According to a Pourbaix diagram (r²SCAN, with tabulated energies of ions and oxides), Ti4Au4N3 (space group R-3m) (pH: 7) has an aqueous decomposition free energy ΔG_pbx at 1.23 V and pH 7 of 2.63 eV atom⁻¹, a dissolved plus gaseous atom fraction on an O- and H-free basis (pH = 7, E = 1.23 V) of 27 % and a volume of O-bearing solid corrosion products normalized to the volume of material consumed (pH 7, 1.23 V) of 0.9.